At the r2SCAN level, Zr3Ru2In in P4/mmm (remark: metallic, and in good metals electrons carry most of the heat) shows a Pugh's ratio B/G of 2.15, a longitudinal acoustic velocity of 5.08 km s⁻¹, a S-wave velocity VS of 2.72 km s⁻¹, an average sound velocity of 3.04 km s⁻¹, a T_Debye of 339 K and a κ_min of 0.82 W/(m·K).
According to r2SCAN, tetragonal Cu4Mg8Y in I4/mmm, no. 139 (remark: metallic, and in good metals electrons carry most of the heat) has a Pugh's ratio B/G of 2.13, a longitudinal acoustic velocity of 5.13 km s⁻¹, a S-wave velocity VS of 2.76 km s⁻¹, an average sound velocity of 3.08 km s⁻¹, a T_Debye of 347 K and a κ_min of 0.85 W/(m·K).
According to r2SCAN, tetragonal AlFe2Ir2Ti2Zn in P-4m2, no. 115 (remark: metallic, and in good metals electrons carry most of the heat) has a Pugh's ratio B/G of 2.10, a longitudinal acoustic velocity of 5.43 km s⁻¹, a S-wave velocity VS of 2.93 km s⁻¹, an average sound velocity of 3.27 km s⁻¹, a T_Debye of 410 K and a κ_min of 1.1 W/(m·K).
According to r2SCAN+U, MgV5O12 in P1 has a Pugh's ratio B/G of 1.93, a longitudinal acoustic velocity of 6.01 km s⁻¹, a S-wave velocity VS of 3.33 km s⁻¹, an average sound velocity of 3.70 km s⁻¹, a T_Debye of 464 K and a κ_min of 1.2 W/(m·K).
In the lab, Fe2Ni (alloy, Fm-3m) shows a Debye temperature of 372.7 K (from elastic constants, from ultrasonic elastic constants at 298 K). At the r2SCAN level, Fe2Ni in C2/m (remark: metallic, and in good metals electrons carry most of the heat) shows a Pugh's ratio B/G of 3.57, a longitudinal acoustic velocity of 5.55 km s⁻¹, a S-wave velocity VS of 2.50 km s⁻¹, an average sound velocity of 2.82 km s⁻¹, a T_Debye of 373 K and a κ_min of 1.2 W/(m·K).
According to r2SCAN, rhombohedral B6Ba7O18Sn in R-3, no. 148 has a Pugh's ratio B/G of 2.23, a longitudinal acoustic velocity of 4.68 km s⁻¹, a S-wave velocity VS of 2.48 km s⁻¹, an average sound velocity of 2.77 km s⁻¹, a T_Debye of 336 K and a κ_min of 0.89 W/(m·K).
At the r2SCAN level, tetragonal Au6CuSn in P4/mmm, no. 123 (remark: metallic, and in good metals electrons carry most of the heat) shows a Pugh's ratio B/G of 18.6, a longitudinal acoustic velocity of 2.94 km s⁻¹, a S-wave velocity VS of 0.66 km s⁻¹, an average sound velocity of 0.75 km s⁻¹, a T_Debye of 86 K and a κ_min of 0.35 W/(m·K).
At the r2SCAN level, orthorhombic AuCaZn in Pnma, no. 62 (remark: metallic, and in good metals electrons carry most of the heat) shows a Pugh's ratio B/G of 3.82, a longitudinal acoustic velocity of 3.38 km s⁻¹, a S-wave velocity VS of 1.49 km s⁻¹, an average sound velocity of 1.68 km s⁻¹, a T_Debye of 181 K and a κ_min of 0.46 W/(m·K).